monoclinic SnIn3La2Te6 [C2/m, No. 12]
functional: r2SCAN+rVV10
average QTAIM atomic volume of La: 23.8 Å^3
average QTAIM atomic volume of In: 27.4 Å^3
average QTAIM atomic volume of Sn: 27.1 Å^3
average QTAIM atomic volume of Te: 42.4 Å^3

Zr6RuZn [I4/mmm]
functional: DFT (r2SCAN)
real part of the dielectric function at 633 nm: -5.1
Im(ε) at 633 nm: 27

monoclinic Al3YN4 [Cm, No. 8]
functional: DD-RSH-CAM with spin-orbit coupling
calculated electronic band gap: 4.2 eV

rock-salt NaF [Fm-3m], +3% biaxial strain in the (111) plane
functional: DFT (PBEsol)
remark: doubtful; without LO-TO splitting
maximum zone-center phonon frequency (no LO-TO splitting): 231 1/cm
measured: unstrained NaF (Fm-3m): highest zone-centre phonon = 250.5 cm⁻¹

triclinic MoWO4 [P-1, No. 2]
functional: r2SCAN+rVV10
cell volume per atom: 11 Å3/atom

3C-SiC [F-43m], B on Si's site next to interstitial H
functional: hybrid DFT (HSE06)
total spin moment for q = 0: 0 Bohr magnetons

glassy Ta2O5-Al2O3 (48 mol% Al2O3, balance Ta2O5)
functional: r2SCAN+rVV10
remark: a learned potential made the glass; this method failed its lab check; its conductivities tend to be low
Allen-Feldman thermal conductivity at 600 K: 0.933 W/(m·K)

double perovskite strontium copper tellurate
functional: DFT (r2SCAN)
calculated electronic band gap: 0.9 eV

Cs2Fe2Br7 [Cm]
functional: r2SCAN+U+rVV10
separation of the two highest valence bands in the VBM spin channel: 0.56 eV
energy separation between the spin-up and spin-down valence-band maxima: 0.37 eV

glassy Sb53Se34Te13
functional: r2SCAN with HSE06's shift
remark: a learned potential made the glass; this method failed a lab check: Tauc gap, between like materials
calculated band gap energy by the Tauc method: 0.646 eV

tetragonal In8IrLa2 [P4/mmm, No. 123]
functional: DFT (r2SCAN)
elastic modulus c11: 125 GPa
elastic modulus c12: 40.1 GPa
elastic modulus c13: 41.1 GPa
elastic modulus c33: 113 GPa
elastic modulus c44: 36.3 GPa
elastic modulus c66: 36.2 GPa

triclinic Mo2ULi2O10 [P-1, No. 2]
functional: DFT (r2SCAN)
Froehlich coupling parameter of the electron polaron: 21.5
effective LO phonon energy ħω_LO: 68 meV

rhombohedral LiNaGeTeO6 [R3, No. 146], -1% biaxial strain in the (0001) plane
functional: hybrid DFT (HSE06)
calculated electronic band gap: 5.4 eV

orthorhombic rubidium cadmium bromide [Pnma, No. 62]
functional: hybrid DFT (HSE06)
calculated electronic band gap: 4.1 eV

monoclinic HfCu2Te3 [C2/m, No. 12], temperature: 600, bands: hse06, carriers: holes, doping: 19
functional: AMSET without the carriers' screening of phonons (r2SCAN's bands fitted to HSE06's, with spin-orbit coupling)
AMSET thermopower at 600 K for 10¹⁹ cm⁻³ hole doping: 263 μV/K
p-type PF_max (AMSET, 600 K): 16.0 μW/(cm K²)
AMSET best-axis power factor S²σ at optimal hole doping at 600 K: 30.6 μW/(cm K²)
AMSET peak σS² along the most favorable axis divided by σS² along the least favorable axis at equal p-type doping and 600 K: 3.9
ZT_max (p-type, T = 600 K, κph assumed): 0.64

PtO2N2 [R-3m], Cl on O's site, in equilibrium with the phases into which the crystal would decompose
functional: r2SCAN+rVV10 with HSE06 band edges
remark: further charges may be stable
defect formation energy at the valence band maximum (q = +1): 0.36 eV
defect formation energy at the valence band maximum (q = 0): 1.99 eV

ZrGeO4 [I-4m2]
functional: DFT (PBEsol)
remark: doubtful
harmonic mean of the directional hole effective masses: 5.332 m_0

cubic BiSrPbSbO6 [F-43m, No. 216]
functional: hybrid DFT (HSE06)
enthalpy of formation: -1.6 eV per atom

orthorhombic VRb3O2S2 [Fmm2, No. 42]
functional: r2SCAN+rVV10
conduction-band effective mass: 2.10 m_0

MgIBr [P21/m]
functional: r2SCAN with spin–orbit coupling
valence-band spin splitting Δv: 0.00 meV
α (VB spin splitting): 0.00 eV Å
conduction-band spin splitting: 0.00 meV
SOC-induced spin-splitting parameter α (conduction band): 0.00 eV Å

V(110) on HfO2(101) (tetragonal zirconia structure)
functional: r2SCAN+rVV10 with HSE06 band edges
n-type Schottky barrier height: 1.99 eV

cubic Li2NaP [Fm-3m, No. 225]
functional: DFT (PBEsol)
frequency of the lowest Γ-point optical mode (negative values denote imaginary frequencies): 189.2 1/cm
average high-frequency dielectric constant: 6.944
polarization-averaged long-wavelength refractive index: 2.635
refractive index difference ne − no: 0.000

rhombohedral Cd5PbTe5S [R3, No. 146]
functional: DFT (PBEsol)
ρ: 5.931 g/cm³
⟨dNN⟩: 2.713 Å
length of lattice vector a: 8.040 Å
lattice parameter c: 21.60 Å
mean separation ⟨d⟩ between sulfur and its 4 closest neighbors: 2.567 Å
mean separation ⟨d⟩ between tellurium and its 4 closest neighbors: 2.876 Å

orthorhombic V3CdO7 [Pnma, No. 62]
functional: r2SCAN+U
opposite-spin valence band edge below the VBM: 1.92 eV
opposite-spin CBM relative to the overall CBM: 0.63 eV

rhombohedral Cd5SeS4 [R3m, No. 160], point defect Se_Cd, site 3a at 0 0 0.8
functional: r2SCAN+rVV10 with HSE06 band edges
remark: further charges may be stable
(+/0) donor level above the valence band: 0.34 eV
(+/0) donor level below the conduction band: 1.37 eV
(0/-) acceptor level above the valence band: 1.54 eV
(0/-) acceptor level below the conduction band: 0.17 eV
(-/2-) double acceptor level above the valence band: 1.66 eV
(-/2-) double acceptor level below the conduction band: 0.05 eV

(110) cristobalite-like germanium diselenide surface [I-42d, No. 122], terminated by half a plane of GeSe2, with GeSe2 beneath, from the bulk band edges
functional: hybrid DFT (HSE06)
surface ionization potential (IP): 6.4 eV

orthorhombic C4H3N3O [Pna21, No. 33]
functional: hybrid DFT (HSE06)
calculated electronic band gap: 4.4 eV

(001) monoclinic trivanadium heptoxide surface [C2/c, No. 15], O-terminated, with O and V2O2 beneath, from the bulk band edges
functional: r2SCAN+U
surface ionization potential (IP): 6.4 eV

monoclinic CuLi4O3 [Cc, No. 9]
functional: r2SCAN shifted to the HSE06 gap
refractive index in the long-wavelength limit: 1.81
ion-clamped dielectric constant: 3.27
optical constant n at 589 nm: 1.88
long-wavelength Δn: 0.190
Δn at 589 nm: 0.248
reciprocal dispersive power: 14

monoclinic ZnCs2Se2 [C2/m, No. 12]
functional: r2SCAN+rVV10
net magnetization: 0.0 Bohr magnetons per atom

hexagonal Ga3IrNi2Hf3 [P-62m, No. 189]
functional: DFT (r2SCAN)
reflectance at a wavelength of 450 nm: 54 %
reflectance at a wavelength of 550 nm: 51 %
reflectance at a wavelength of 633 nm: 48 %
reflectance at a wavelength of 650 nm: 49 %

glassy In0.62Al0.38O1.5
functional: r2SCAN+rVV10
remark: a learned potential made the glass; this method failed its lab check; its conductivities tend to be low
Allen-Feldman thermal conductivity at 100 K: 0.406 W/(m·K)
Allen-Feldman thermal conductivity at 150 K: 0.552 W/(m·K)
Allen-Feldman thermal conductivity at 200 K: 0.657 W/(m·K)
Allen-Feldman thermal conductivity at 250 K: 0.732 W/(m·K)
Allen-Feldman thermal conductivity at 400 K: 0.853 W/(m·K)
Allen-Feldman thermal conductivity at 500 K: 0.890 W/(m·K)